[GW (G0W0@r2SCAN)] ilmenite-type ZnSnO3 (#148), at a pressure of 10 GPa: calculated E_gap = 3.86 eV [observed: ZnSnO3 (R-3) at ambient pressure: band gap = 3.7 eV (powder, optical absorption)]